First-principles data

When Pb3Hf2O7 [Fmm2, no. 42] is calculated with DFT-HSE06, the net moment is 0.0 μB/atom. We ran r2SCAN+rVV10 on Sr2Pb3In6Te5 [P4/mmm] and found that its net moment is 0.0 μB/atom. When BeGeP2 [I-42d, no. 122] is calculated with r2SCAN+rVV10, the net moment is 0.0 μB/atom. When MgTh2N2S2 [R-3m, no. 166] is calculated with DFT-r2SCAN, the net moment is 0.0 μB/atom. When Mg2P2Se6 [P21/c, no. 14] is calculated with r2SCAN+rVV10, the net moment is 0.0 μB/atom. We ran r2SCAN+D4 on P2BrCl7 [Cm] and found that its net moment is 0.0 μB/atom. We ran DFT-r2SCAN on Y3Sc9Ge4 [P4mm] and found that its net moment is 0.0 μB/atom. When OsIr4Cu3 [P-6m2] is calculated with DFT-r2SCAN, the net moment is 0.0 μB/atom. We ran DFT-r2SCAN on La2CuSi2 [Cmcm] and found that its net moment is 0.1 μB/atom. When LiZn2BO4 [Pmc21] is calculated with DFT-r2SCAN, the net moment is 0.0 μB/atom. When LiNiFeV2O8 [P-1] is calculated with r2SCAN+U, the net moment is 0.0 μB/atom. When Y5GaAl2Si7 [P-6m2, no. 187] is calculated with DFT-r2SCAN, the net moment is 0.0 μB/atom. When CaUN2 [I41/amd, no. 141] is calculated with DFT-PBE, the net moment is 0.5 μB/atom. We ran DFT-PBE on BeP2O6 (beryllium metaphosphate) [I-42d, no. 122] and found that its net moment is 0.0 μB/atom. We ran DFT-r2SCAN on beta-strontium hafnium sulfide and found that its net moment is 0.0 μB/atom. When Li2MnAlH6 [P21/c, no. 14] is calculated with DFT-r2SCAN, the net moment is 0.0 μB/atom. We ran DFT-r2SCAN on Hf2GeSiO8 [I-4] and found that its net moment is 0.0 μB/atom. When ScMg5Au4 [R-3m] is calculated with DFT-r2SCAN, the net moment is 0.0 μB/atom. We ran DFT-r2SCAN on V2O4F [Pmmn] and found that its net moment is 0.0 μB/atom. We ran r2SCAN+rVV10 on BaMgO2 [P3121, no. 152] and found that its net moment is 0.0 μB/atom. When NaCaIBr2 [C2/m, no. 12] is calculated with r2SCAN+rVV10, the net moment is 0.0 μB/atom. We ran DFT-r2SCAN on CsNb(PO4)2 [P21/m, no. 11] and found that its net moment is 0.0 μB/atom. When ZnPt(CN)4 (zinc tetracyanoplatinate) [I4/mmm, no. 139] is calculated with DFT-r2SCAN, the net moment is 0.0 μB/atom. When Hg2NiPd3S6 [P-3m1, no. 164] is calculated with r2SCAN+rVV10, the net moment is 0.0 μB/atom. When SrZnSi [P63/mmc] is calculated with r2SCAN+rVV10, the net moment is 0.0 μB/atom. We ran r2SCAN+U on FeTiO3 (iron(II) titanate) [Cc, no. 9] and found that its net moment is 0.0 μB/atom. When CuPdTe3 [R3m] is calculated with optB86b-vdW, the net moment is 0.0 μB/atom. We ran DFT-r2SCAN on GaAlW2O8 [Cm, no. 8] and found that its net moment is 0.0 μB/atom. We ran DFT-r2SCAN on Lu4Zn15 [C2/m, no. 12] and found that its net moment is 0.0 μB/atom. When CsScO2 [I-42d, no. 122] is calculated with r2SCAN+rVV10, the net moment is 0.0 μB/atom. When inverse Heusler Fe2CuAl is calculated with DFT-r2SCAN, the net moment is 1.3 μB/atom. Experiment gives Fe2CuAl (F-43m) a saturation moment per atom of 0.825 μB (polycrystal, 5 K, SQUID magnetometry at 5 T). We ran DFT-r2SCAN on β-MoGe2 [I4/mmm] and found that its net moment is 0.0 μB/atom.